Computed values

Formula; Space group; Case; Method; Remark; Result; measured
HfTi4Sn; P6/mmm; -; r2SCAN meta-GGA; -; absorptive part ε2 of the interband dielectric function averaged from 800 to 2500 nm 35; -
zinc-blende indium arsenide; -; -; MS2; without LO-TO splitting; highest optical phonon frequency at Γ 209 1/cm; highest zone-centre phonon 217.4 cm⁻¹ (zincblende, 300 K, polarized micro-Raman)
Li3NbO4; I4/mmm; at 6 GPa; GW (G0W0@PBEsol); -; theoretical smallest valence-to-conduction band gap at the same k-point 2.853 eV; -
La2AuZn3; Pmm2; -; r2SCAN meta-GGA; -; "La 5d projected DOS at the Fermi level (states/eV per La atom) 1.37; La 4f projected DOS at the Fermi level (states/eV per La atom) 0.16; Au 5d projected DOS at the Fermi level (states/eV per Au atom) 0.059; Zn 3d projected DOS at the Fermi level (states/eV per Zn atom) 0.011"; -
Li3Sc4Ni4Zn3Sb7; R3; -; HSE06 hybrid DFT; -; E_form -0.69 eV per atom; -
WCo7Rh; Imm2; -; GGA-PBEsol; -; "density of electronic states g(E) within roughly 0.4 eV on either side of the Fermi level 1.323 states/eV per atom; spin polarisation near the Fermi level -35.12 %; largest single-site spin moment (m_max) 1.289 μ_B"; -
Y5ScN6; C2/m; -; r2SCAN meta-GGA; -; "frequency of the strongest Raman-active phonon 586 1/cm; percentage share of the strongest Raman line in the spectrum's area 23; absolute Raman efficiency of the dominant peak 160 ×10⁻⁹ per cm per sr; total Raman efficiency S_tot 710 ×10⁻⁹ per cm per sr; Tr(ε∞)/3 9.74"; -
TaNiP; P-62m; -; r2SCAN meta-GGA; -; B0 235 GPa; -
B1 indium nitride; -; -; HSE06 + spin-orbit coupling; -; "intrinsic Seebeck coefficient at 600 K -387 μV/K; intrinsic Seebeck coefficient at 900 K -213 μV/K"; -
Sc2Ru5GaB2; P4/mbm; -; r2SCAN meta-GGA; -; "occupation n_3d per Sc atom 1.7; occupied Sc 3d band centre relative to EF -2.20 eV; occupation n_4d per Ru atom 7.3; occupied Ru 4d band centre relative to EF -2.36 eV; occupation n_4s per Ga atom 1.1; occupied Ga 4s band centre relative to EF -7.08 eV"; -
Cs3ZnI5; Pnma; -; r2SCAN+rVV10; -; mean atomic volume 46.1 Å³ per atom; -
Sc3Al2N5; R-3m; +3% biaxial strain in (0001), no Poisson relaxation; r2SCAN meta-GGA; -; wavenumber of the lowest-lying optical phonon at the Brillouin zone centre (negative if imaginary) 111.8 1/cm; -
aluminum niobate (AlNbO4); P2/c; at a temperature of 600 K; r2SCAN meta-GGA; -; "frequency at 50% cumulative lattice thermal conductivity 105 1/cm; frequency at 90% cumulative lattice thermal conductivity 390 1/cm"; -
ZnFe3N4; P-43m; -; r2SCAN meta-GGA; -; theoretical bandgap 0.00 eV; -
Ru2PtNiAl4; R-3m; (11-20) facet, t_film = 8.4 Å; HSE06 hybrid DFT; doubtful; density of electronic states g(E) within roughly 0.2 eV on either side of the Fermi level 0.298 states/eV per atom; -
Zr8C3Bi2N3; P-3m1; -; r2SCAN meta-GGA; -; "NN Zr–C separation 2.26 angstrom; NN Zr–N separation 2.29 angstrom; NN Zr–Bi separation 3.12 angstrom"; -